LaYGeSe in R3m by r²SCAN+rVV10 => unscreened plasma frequency 1.69 eV, Fermi-surface rms average of v$_{F}$ 4.61 ×10⁵ m/s, product of resistivity and mean free path 84.0 ×10⁻¹⁶ Ω m², lowest Drude plasma frequency 1.52 eV, largest intraband plasma frequency 1.76 eV, electrical resistivity times electron mean free path (ρ·λ) for transport along the best axis 77.2 ×10⁻¹⁶ Ω m²
CuGaTe$_{2}$ (copper gallium ditelluride) in P$\bar{4}$m2, temperature: 300 by r2SCAN meta-GGA => κ$_{L}$ along c at room temperature (r2SCAN-BTE) 11.96 W/m-K [measured: CuGaTe2 (I-42d): thermal conductivity = 5.5 W/(m K) (polycrystal, 97% dense, 300 K, absolute steady-state method)]
KAs$_{4}$O$_{6}$Cl in P6/mmm, hole-type charge carriers by r²SCAN + SOC => Seebeck coefficient at room temperature and a carrier concentration of 1e+18 cm⁻³ 698 uV/K, Seebeck coefficient at room temperature and a carrier concentration of 1e+19 cm⁻³ 500 uV/K, Seebeck coefficient at room temperature and a carrier concentration of 1e+20 cm⁻³ 303 uV/K, Seebeck coefficient at room temperature and a carrier concentration of 1e+21 cm⁻³ 118 uV/K
SrAs2 in Pnma by r²SCAN+rVV10 => electronic density of states at the Fermi level N(E$_{F}$) 0.11 per eV per atom
LaAgZn$_{2}$ in Pnma by r2SCAN meta-GGA => average partial charge on lanthanum by Bader partitioning 1.39 e, average partial charge on silver by Bader partitioning -0.61 e, average partial charge on zinc by Bader partitioning -0.39 e
SrSnTeO$_{6}$ in P312, calculated at 300 K by r2SCAN meta-GGA => median group velocity of heat-carrying phonons along the direction of lowest thermal conductivity 1.6 km s⁻¹, median lifetime of phonons carrying heat along the worst-conducting direction 15 ps
BiSF(11$\bar{2}$0) slab in P6$_{3}$mc, slab thickness = 4.0 Å by r2SCAN meta-GGA => surface electron affinity χ 3.20 eV
In$_{6}$AsN$_{5}$ in P31m by r2SCAN meta-GGA => volume per atom 17.2 Å³/atom
Na$_{2}$MgCoF$_{7}$ in Imma by r²SCAN+U shifted to the HSE06 gap => RI (long-wavelength limit) 1.44, ion-clamped dielectric constant 2.08, real part of the complex refractive index at 589 nm 1.46, double refraction at long wavelengths 0.005, Δn at 589 nm 0.007, Abbe no. 37
P$_{2}$S$_{7}$ in P$\bar{1}$, conduction electrons by HSE06 + SOC => Seebeck coefficient at room temperature and a carrier concentration of 1e+18 cm⁻³ -582 uV/K, Seebeck coefficient at room temperature and a carrier concentration of 1e+19 cm⁻³ -384 uV/K, Seebeck coefficient at room temperature and a carrier concentration of 1e+20 cm⁻³ -190 uV/K, Seebeck coefficient at room temperature and a carrier concentration of 1e+21 cm⁻³ -53 uV/K
WF$_{5}$ (tungsten(V) fluoride) in C2/c by rVV10 => mean density of states in a window of roughly ±0.4 eV centred on E$_{F}$ 0.592 states/eV per atom
Y$_{6}$Pt$_{2}$Sn in Immm by r2SCAN meta-GGA => n(Y 4d) per atom summed over filled states 2.0, mean energy of the filled yttrium 4d states measured from the Fermi level -1.85 eV, n(Pt 5d) per atom summed over filled states 8.9, mean energy of the filled platinum 5d states measured from the Fermi level -3.87 eV, n(Sn 5s) per atom summed over filled states 1.4, mean energy of the filled tin 5s states measured from the Fermi level -7.78 eV
BaO$_{2}$ (barium dioxide) in C2/c, hole-type charge carriers by r²SCAN + SOC => highest power factor normalised by the relaxation time at room temperature 30 ×10¹⁰ W/(m K² s), highest power factor normalised by the relaxation time at 600 K 58 ×10¹⁰ W/(m K² s), highest power factor normalised by the relaxation time at 900 K 72 ×10¹⁰ W/(m K² s)
La2Fe4Sb5 in Cm by r2SCAN meta-GGA => magnetization M 0.00 μB/atom
AuAgCo$_{6}$In$_{4}$ in P3m1 by PBEsol+DMFT => largest persistent d-electron local moment in the paramagnet 1.868 Bohr magnetons, largest equal-time local magnetic moment of any d shell 1.967 Bohr magnetons
Y4Sb2AsS in P2/m by r²SCAN+rVV10 => bulk elastic modulus 76 GPa
Sr$_{2}$ZnP$_{2}$ in Ibam, calculated at 600 K by r²SCAN+rVV10 => lattice thermal conductivity 1.5 W/m-K, isotopically pure lattice thermal conductivity 1.5 W/m-K, lattice thermal conductivity including grain-boundary scattering (100 nm grains) 1.2 W/m-K, lattice heat diffusivity 0.90 mm²/s, isochoric volumetric heat capacity 1.65 MJ/(m³ K), heat-capacity-weighted anharmonic linewidth (% of frequency) 5.2
BaPb$_{2}$F$_{6}$ in Immm by r²SCAN0 => calculated direct gap E$_{g}$,dir 7.317 eV
FeSi$_{4}$P$_{4}$ in P1, $\mathrm{Se_{P}}$, Wyckoff 1a (0.16, 0.01, 0.31), at the chemical potential limit that most favors the defect by r²SCAN with HSE06 band edges => defect formation energy at the valence band maximum (q = +1) -0.16 eV, defect formation energy at the valence band maximum (q = 0) 1.67 eV
Y2Sc3S4 in P-3m1 by r2SCAN meta-GGA => calculated energy gap 0.00 eV
Ti$_{5}$WMn$_{6}$ in Cmmm by r²SCAN + SOC => magnetocrystalline anisotropy energy per unit volume 0.13 MJ/m³, magnetic anisotropy energy (MAE) 0.021 meV per magnetic atom, magnetocrystalline anisotropy field μ₀H_A 1.5 T, κ (magnetic hardness) 1.86, theoretical maximum energy product 9 kJ/m³, spin magnetisation 0.22 T
CsLi$_{2}$Br$_{3}$ in P$\bar{4}$m2 by AM05 => formation enthalpy -1.77 eV atom⁻¹
Sc$_{3}$Ga$_{5}$O$_{12}$ in Ia$\bar{3}$d, $\mathrm{Zr_{Sc}}$ by r²SCAN with HSE06 band edges (remark: further charges may be stable) => 0–0 transition energy for hole capture starting from charge state 0 4.64 eV, Franck–Condon shift for hole capture at charge 0 0.80 eV, ⟨ħω⟩ (h⁺ capture, initial q = 0) 69 meV, lower bound on the electron–phonon coupling strength (Huang–Rhys S) for hole capture at defect charge 0 11.6, classical barrier for nonradiative hole capture in charge state 0 4.58 eV, PL peak position for radiative hole capture by the 0 charge state 3.84 eV
Lu$_{4}$C$_{3}$ in I$\bar{4}$3d by r2SCAN meta-GGA => ρ 11.16 g/cm³, E$_{compound}$ − E$_{competing}$ phases -8 meV per atom, energy of cohesion 6.24 eV atom⁻¹